Simulation summary

1. C₁₀H₈Ag₃ClN₂O₄S₂ (space group C2/c, no. 15): r²SCAN+rVV10 shifted to the HSE06 gap onset of direct absorption at 1 per μm 3.21 eV, computed onset above band gap 0.09 eV, onset of direct absorption at 10 per μm 3.82 eV, direct absorption at 589 nm 0.00 per μm, efficiency of an ideal solar cell 0.5 μm thick by direct absorption 2.7 %
2. CrBr₂F₂ (space group Cmmm, no. 65): r²SCAN + SOC orbital moments (spins along c, Cr) 0.003 μB, orbital moments (spins along c, Br) 0.005 μB
3. TaN (space group C2/m): r²SCAN net magnetic moment 0.00 μB/atom
4. Ni2In3 on AlGaN2(000-1): r²SCAN interface energy 2.13 J/m²
5. Y₃FeAlS₇ (space group P6₃, no. 173): r²SCAN and HSE06 largest shear thickness coupling k2 2.8 %, largest clamped film e31f 0.43 C/m², largest harvesting figure 1.4 GPa
6. MgCdTe₂ (101̄) (space group Pm, no. 6), terminated by a half-occupied layer of Cd, with 2 Te beneath, from the bulk band edges: r²SCAN+rVV10 surface electron affinity 3.98 eV
7. LaTiAs₂ (space group R3̄m, no. 166): r²SCAN net magnetic moment 0.00 μB/atom
8. ScAgSn (space group P6̄2m, no. 189), electrons: HSE06 + SOC highest power factor over relaxation time (300 K) 1.4 ×10¹⁰ W/(m K² s), highest power factor over relaxation time (600 K) 1.5 ×10¹⁰ W/(m K² s), highest power factor over relaxation time (900 K) 2.0 ×10¹⁰ W/(m K² s)
9. CrUS₄ (space group P2/m, no. 10): r²SCAN+rVV10 shifted to the HSE06 gap computed onset above band gap 0.78 eV, onset of direct absorption at 10 per μm 2.60 eV, direct absorption at 589 nm 0.28 per μm, efficiency of an ideal solar cell 0.5 μm thick by direct absorption 12.2 %
10. Tl₆Te₃S (space group C2/m, no. 12): HSE computed band gap with spin-orbit coupling 0.00 eV
11. Pd₂Cu₂Al₃ (space group R3̄m, no. 166): r²SCAN states at the Fermi level per eV per atom of its element (Pd 4d) 0.16, states at the Fermi level per eV per atom of its element (Cu 3d) 0.081, states at the Fermi level per eV per atom of its element (Al 3p) 0.28
12. Co-Y-B metallic glass (22 at.% Y and 10 at.% B, balance Co): r²SCAN (remark: a learned potential made the glass) density 6.948 g/cm³, formation energy -0.013 eV/atom
13. Ca₂Bi₂O₂S₃ (space group C2/m, no. 12), for T = 300 K: r²SCAN lattice thermal conductivity (a) 1.5 W/(m K), lattice thermal conductivity (b) 3.1 W/(m K), lattice thermal conductivity (c) 1.4 W/(m K)
14. Sn(100) on B-ended TaB2(0001) (aluminium diboride structure): r²SCAN+rVV10 work of separation 1.49 J/m², contact angle 0 degrees, spacing 2.42 Å
15. Na4HgPt3O8 (space group C2/m): r²SCAN energy above hull 62 meV/atom, cohesive energy 3.86 eV/atom, density 8.38 g/cm³, formation energy with spin-orbit coupling -1.080 eV/atom
16. SrS(100)/MoSe₂(0001) stack: r²SCAN+rVV10 work of separation 0.374 J/m², shortest distance across 3.57 Å, interface dipole -0.221 eV
17. YIrH₆ (space group R3̄m, no. 166): r²SCAN nearest neighbours (Ir–H) 1.64 Å, nearest neighbours (Y–H) 2.45 Å
18. CuAlS₂(101)/HfS₂(0001) stack: r²SCAN+rVV10 work of separation 0.23 J/m², shortest distance across 2.28 Å, interface dipole 0.20 eV
19. HfCo₃Al₂ (space group P4/mmm, no. 123): SevenNet-0 (machine-learned potential) elastic constant C44 72.32 GPa, Poisson's ratio (Hill average) 0.366, longitudinal speed of sound in a polycrystal 5.299 km/s, transverse speed of sound in a polycrystal 2.434 km/s, elastic Debye temperature 347.3 K
20. VMo₂NbO₈ (space group P2/m, no. 10): LDA+U density of states within about 0.4 eV of the Fermi level 0.547 states/eV per atom
21. FePt₂Ni₈ (space group C2/m, no. 12): MACE-MPA-0 (machine-learned potential) bulk modulus 215 GPa
22. BiAlS₃ (space group P2₁/c, no. 14), holes: r²SCAN + SOC highest power factor over relaxation time (300 K) 15 ×10¹⁰ W/(m K² s)
23. HfWO₅ (space group P1̄, no. 2): r²SCAN+rVV10 volume 12.8 Å³/atom
24. ScTiIr, (001) film, approximately 8 Å thick, indexed in the ordered unit cell, with Zr on the outermost Sc sites: r²SCAN work function 3.38 eV
25. Sr₂TaN₃ (space group C2/c, no. 15), interstitial Sr: r²SCAN with HSE06 band edges (remark: further charges may be stable) unpaired electrons (charge +2) 0.00, unpaired electrons (charge +1) 1, unpaired electrons (charge 0) 0.00
26. La₄O₄Se₃ (space group Amm2, no. 38): HSE volume 21.1 Å³/atom; vs observed: volume = 21.19 Å³/atom (diffraction)
27. Cs₆OTe (space group R3̄m, no. 166): r²SCAN+rVV10 volume 55.5 Å³/atom
28. beta-SrCN₂: HSE06@PBE computed band gap 4.36 eV
29. Y₄RhTe₂Se (space group P2/m, no. 10): r²SCAN+rVV10 field gradient Vzz (Rh) -9.38 ×10²¹ V/m², field gradient's asymmetry (Rh) 0.18, field gradient Vzz (Se) -2.06 ×10²¹ V/m², field gradient's asymmetry (Se) 0.17
30. R-Nb₂O₅ (space group C2/m, no. 12), (010) plane strained biaxially by -2%: HSE mean electron effective mass 0.57 m_e; vs observed: unstrained Nb2O5 (phase not stated): electron mass = 3 m_e (density-of-states)
31. Pu(SeO₃)₂ (space group P2₁/c, no. 14): r²SCAN+U nearest neighbours (Se–O) 1.68 Å, nearest neighbours (Pu–O) 2.24 Å
32. InCrSe₃ (space group Pnma, no. 62): r²SCAN+rVV10 electron mass (along b) 1.8 m_e, electron mass (along a) 2.5 m_e, electron mass (along c) 4.4 m_e